Task: estimate the r2SCAN meta-GGA result for rock-salt scandium monosulphide.
Answer: bulk resistivity at room temperature 34.2 micro-ohm cm
As measured, it has a resistivity of 20 μΩ cm (300 K).

Q: What does r2SCAN meta-GGA give for LaRu2As2 (space group I4/mmm, no. 139)?
A: The bulk resistivity at room temperature is 85.2 micro-ohm cm.

Q: What does DFT (PBEsol) give for L12 scandium trialuminide?
A: The bulk resistivity at room temperature is 6.4 micro-ohm cm.

Task: estimate the DFT (PBEsol) result for AuCu3-type YIn3 (P = 6 GPa).
Answer: bulk resistivity at room temperature 10.2 micro-ohm cm
Measurements on YIn3 (Pm-3m) at ambient pressure find a resistivity of 8 μΩ cm (single crystal, 295 K, four-wire resistance).